DFT results

LDA predicts that a neutral Si vacancy in Mg2Ir2Si [P4/mbm] (40-atom cell, from the pure elements) (remark: doubtful: it includes the strain energy of another functional's geometry) has a formation energy E_f of 2.6 eV.
MACE-MPA-0 (machine-learned potential) gives orthorhombic Sc₄SbTe₃ [#25] an atomic volume of 26 Å³/atom.
HSE06 predicts that a missing P atom in monoclinic Be₂Si₂As₃P [#5] has a (+/0) donor level above the valence band of 0.93 eV, a (+/0) donor level below the conduction band of 0.67 eV, a (0/-) acceptor level above the valence band of 1.43 eV and a (0/-) acceptor level below the conduction band of 0.17 eV.
r2SCAN gives tetragonal Sr₅AgGa₂ [#140] an optical absorption per unit volume of a small spherical particle in water between 400 and 700 nm of 46 μm²/μm³ and an optical absorption per unit volume of a small spherical particle in water between 700 and 1350 nm of 8.2 μm²/μm³.
r2SCAN gives tetragonal Li₂BaHfO₄ [#121] an atomic volume of 14 Å³/atom.
r2SCAN gives monoclinic Y₄RhGa [#15] a N_4d(E_F) of Y in states/(eV·Y atom) of 0.73, a N_4d(E_F) of Rh in states/(eV·Rh atom) of 0.12, a N_4s(E_F) of Ga in states/(eV·Ga atom) of 0.022 and a N_4p(E_F) of Ga in states/(eV·Ga atom) of 0.26.
r2SCAN gives tetragonal TaNb₂Al₂ [#127] a N_5d(E_F) of Ta in states/(eV·Ta atom) of 0.41, a N_4d(E_F) of Nb in states/(eV·Nb atom) of 0.51 and a N_3p(E_F) of Al in states/(eV·Al atom) of 0.062.
r2SCAN shifted to the HSE06 gap gives Bi2O3 [R-3c] a direct absorption edge (α = 1 μm⁻¹) of 3.70 eV, a computed absorption onset relative to the band gap of 0.43 eV, a direct absorption edge (α = 10 μm⁻¹) of 3.84 eV, a linear absorption coefficient (direct transitions, 589 nm) of 0.00 per μm and a η_max of an ideal 0.5 μm thick solar cell (direct transitions only) of 0.5 %.
r2SCAN, from the Fermi surface gives orthorhombic MoON [#31] a directionally averaged Drude plasma energy of 3.21 eV.
r2SCAN gives NpAl4 [Imma] a ħω_p of 2.60 eV, a root-mean-square Fermi velocity of 4.19 ×10⁵ m/s, a λ × ρ_0 of 33.3 ×10⁻¹⁶ Ω m², a minimum plasma frequency of 2.24 eV, a maximum plasma energy ħω_p of 3.17 eV and a resistivity scaling figure of merit ρλ for the best axis of 24.0 ×10⁻¹⁶ Ω m².
r2SCAN predicts that monoclinic Ti₂GeWN₆ [#14] has a mass density of 5.97 g/cm³, an energy of cohesion of 5.97 eV/atom and a DOS at the Fermi level of 0.12 per eV per atom.
PBEsol gives CaMgLaPt2 [F222] an atomic volume of 23 Å³/atom.
r2SCAN predicts that Sr2Tc2Ge2N [C2/m] has a mean Bader charge on strontium atoms of 1.39 e, a mean Bader charge on technetium atoms of 0.10 e, a mean Bader charge on germanium atoms of -0.80 e and a mean Bader charge on nitrogen atoms of -1.36 e.
HSE06 predicts that monoclinic Rb₃Ca₂RhO₆ [#12] has a computed energy gap of 1.6 eV.
r2SCAN+rVV10 gives tetragonal Ni₅AlTe₂ [#139] a bare Drude plasma energy of 3.02 eV, a lowest principal unscreened plasma frequency of 1.52 eV, a ħω of the lowest plasmon of 18.41 eV, a plasmonic FOM (−Re ε/Im ε) at 633 nm of 0.15, an opaque-surface solar absorptance α_sol of 41 % and a VLT (10 nm film) of 22 %.
optB86b-vdW predicts that N-Nb2O5 [C2/m] (+3% biaxial strain in the (100) plane) has a m_e* of 0.66 m0. When Nb2O5 (α) is measured, the electron mass is 4 m_e (oxygen-deficient, n-type, Seebeck effect).
r2SCAN+rVV10 predicts that triclinic CsLi₂TlBr₆ [#1] has a computed smallest direct gap of 1.80 eV and a computed band gap with SOC of 1.73 eV.
r2SCAN predicts that Ba3GeO5 [I4/mcm] has an atomic volume of 17 Å³/atom.
PBEsol+SOC gives hexagonal BaAu₂ [#191] an ω_p (E ∥ a) of 4.6 eV and an ω_p (E ∥ c) of 3.2 eV.
GW (G0W0 from r2SCAN) predicts that clinopyroxene magnesium metagermanate has a computed smallest direct gap of 5.96 eV, a quasiparticle renormalization factor Z at the VBM of 0.79, a quasiparticle weight at the conduction band minimum of 0.85, a computed band gap with SOC of 5.80 eV and a computed min. direct gap (incl. SOC) of 5.96 eV. In experiments on MgGeO3 (Pbca), the optical gap is 5.68 eV (polycrystal, 295 K, diffuse reflectance).
PET-MAD-S 1.6 (machine-learned potential) gives rhombohedral In₄C₃ [#166] (+3% strain applied along the [112̄0] axis) an atomic volume of 17 Å³/atom.
r2SCAN+SOC predicts that electron transport in hexagonal yttrium oxysulfide [#164] has a highest power factor normalised by the relaxation time at 300 K of 6.8 ×10¹⁰ W/(m K² s), a highest power factor normalised by the relaxation time at 600 K of 19 ×10¹⁰ W/(m K² s) and a highest power factor normalised by the relaxation time at 900 K of 36 ×10¹⁰ W/(m K² s).
r2SCAN+rVV10 with HSE06 band edges gives a P6₃/mmc MoSe₂(0001)/Fm3̄m Li₂O(111) junction a valence band offset ΔE_v (positive if lower in Li₂O) of 0.31 eV and a conduction band offset ΔE_c (positive if lower in Li₂O) of -4.95 eV.
rVV10 predicts that monoclinic SnSbTe₃ [#11] (using the GeSbTe₃ cell parameters) (remark: doubtful) has a density of states N(E) averaged over approximately E_F ± 0.2 eV of 0.471 states/eV per atom.